Calculated properties

Crystal; Space group; System; Functional; Remark; Electronic heat capacity coefficient γ [mJ/(mol K²)]; experimental value
Co2RuSi2; R3m; -; PBEsol+DMFT; -; 20.530; -
Co3NPt; No. 115; -; PBEsol+DMFT; not the ground state; 85.10; -
Co4Ni5; No. 139; -; PBEsol+DMFT; -; 189.99; -
AlFe2Ga8In; No. 87; -; PBEsol+DMFT; -; 40.26; -
CoPt2W; No. 63; -; PBEsol+DMFT; -; 19.048; -
La2Co4SbAs3; Amm2; -; PBEsol+DMFT; -; 88.63; -
Ni3Zn; I4/mmm; -; PBEsol+DMFT; -; 34.808; -
Cu3NiPt2; -; film with its surfaces parallel to the (001) planes, ~11 Å thick, indexed on the ordered crystal's axes, outermost Cu replaced by Ru; PBEsol+DMFT; -; 31.026; -
FeRu3Sc4; No. 139; -; PBEsol+DMFT; -; 93.28; -
Al6Co5Ni; No. 65; -; PBEsol+DMFT; -; 22.88; -
L12 NiPt3; Pm-3m; -; PBEsol+DMFT; -; 27.588; -
HfCuIr2Co2Al2; P-4m2; -; PBEsol+DMFT; -; 9.088; -
RhZnSn; F-43m; -; PBEsol+DMFT; -; 3.612; -
cobalt metal (Co); No. 223; -; PBEsol+DMFT; -; 22.11; Co (P63/mmc): Sommerfeld coefficient = 4.73 mJ/(mol K²) (low-temperature specific heat)
AgCoTe4; No. 10; -; PBEsol+DMFT; -; 6.864; -
Hf2CoSn; P21/m; -; PBEsol+DMFT; -; 9.216; -
MoSi2-type AlCr2; -; -; PBEsol+DMFT; -; 9.897; -
TaV2Ni6Hg3; Cmmm; -; PBEsol+DMFT; -; 25.31; -
Ni2Sb2Y; No. 129; -; PBEsol+DMFT; -; 6.025; -
CaRhGa3; I4mm; (100) surface, 6.3 Å film; PBEsol+DMFT; -; 8.135; -
Ag3AuNb; No. 8; -; PBEsol+DMFT; -; 18.305; -
Ga4Mn; No. 229; shear strain of +4.5% between the [110] and [001] directions; PBEsol+DMFT; not the ground state; 18.600; Ga4Mn (Im-3m): Sommerfeld coefficient = 9.15 mJ/(mol K²) (at low temperatures, by relaxation calorimetry, on several crystals glued together)
AuInNi2; No. 225; -; PBEsol+DMFT; -; 7.752; -
chromium gallium carbide MAX phase (Cr2GaC); No. 194; -; PBEsol+DMFT; -; 10.768; Sommerfeld coefficient = 20.248 mJ/(mol K²) (Cr2AlC type, specific heat)